First-principles data

When trigonal Ag<sub>2</sub>MnF<sub>6</sub> in P-3 is calculated with r2SCAN+U, the theoretical band-gap energy is 1.62 eV.

When a (001)-oriented tetragonal TiNb<sub>4</sub>C<sub>4</sub> surface in I4/m (4.4 Å thick layer) is calculated with HSE12s, the theoretical band-gap energy is 0.00 eV.

When Ta4Nb3 in P6/mmm (-1.2% biaxial strain in the (0001) plane) is calculated with AM05, the theoretical band-gap energy is 0.00 eV.

We ran HSE12 on AgPtCuAl5 in P4mm (+1.5% uniaxial strain along [001]) and found that its theoretical band-gap energy is 0.00 eV.

When Ba3Fe2O6 in I4/mmm is calculated with r2SCAN+U, the theoretical band-gap energy is 2.09 eV.

We ran r²SCAN on Ti3AlO in Cmcm and found that its theoretical band-gap energy is 0.00 eV.

We ran r²SCAN on orthorhombic ScAl<sub>2</sub>GaN<sub>4</sub> in Pmm2 and found that its theoretical band-gap energy is 3.11 eV.

We ran r2SCAN+rVV10 on tetragonal Cu<sub>2</sub>MnHfS<sub>4</sub> in I-42m ((010)-plane biaxial strain: +2%) and found that its theoretical band-gap energy is 1.55 eV.

We ran r²SCAN on tetragonal Ca<sub>5</sub>Sn<sub>3</sub>H in I4/mcm and found that its theoretical band-gap energy is 0.00 eV.

When orthorhombic MgZnTe<sub>2</sub> in Pmn2<sub>1</sub> (ε_[100] = +3%, uniaxial) is calculated with LAK, the theoretical band-gap energy is 2.37 eV.

When tetragonal In<sub>4</sub>Ga<sub>3</sub>AlAs<sub>8</sub> in P-4m2 is calculated with DFT-LDA, the theoretical band-gap energy is 0.00 eV.

We ran MS-PBEl on TaRuCu3Pt in R3m and found that its theoretical band-gap energy is 0.00 eV.

When monoclinic Mg<sub>2</sub>TaMoO<sub>6</sub> in P2<sub>1</sub>/m is calculated with HSE, the theoretical band-gap energy is 2.51 eV.

When rhombohedral CsCdN<sub>3</sub>O<sub>6</sub> in R3 is calculated with DFT-LDA, the theoretical band-gap energy is 2.20 eV.

Measurements on Cs2AgBiBr6 (double perovskite, Fm-3m) at ambient pressure find a band gap of 1.95 eV. When cubic Cs<sub>2</sub>AgBiBr<sub>6</sub> (at p = 1.5 GPa) is calculated with PBE0@PBE, the theoretical band-gap energy is 2.64 eV.

When hexagonal SrTiAsO in P6<sub>3</sub>mc is calculated with HSE, the theoretical band-gap energy is 0.56 eV.

When titanite-type CaGe<sub>2</sub>O<sub>5</sub> in C2/c is calculated with HSE, the theoretical band-gap energy is 4.63 eV.

When Zr3NiSi3 in C2/m is calculated with HSE, the theoretical band-gap energy is 0.00 eV.

When Ag4GeO4 in P-1 is calculated with HSE, the theoretical band-gap energy is 0.98 eV.

When Sn6SSeTe4 in Cm is calculated with r2SCAN+rVV10, the theoretical band-gap energy is 0.20 eV.

We ran SOGGA11-X on triclinic Au<sub>2</sub>HPS<sub>4</sub> in P1 ((001)-plane biaxial strain: +2%) and found that its theoretical band-gap energy is 4.93 eV.

When triclinic C<sub>30</sub>H<sub>22</sub>Cl<sub>2</sub>N<sub>2</sub>O<sub>4</sub>Pt in P-1 is calculated with HSE, the theoretical band-gap energy is 3.25 eV.

We ran r2SCAN+rVV10 on LaSbS2Br2 in P21/c and found that its theoretical band-gap energy is 2.45 eV.

Experimentally, BaCu2GeS4 (P3121) has a band gap of 2.47 eV (powder). When trigonal BaCu<sub>2</sub>GeS<sub>4</sub> in P3<sub>1</sub>21 is calculated with HSE, the theoretical band-gap energy is 2.47 eV.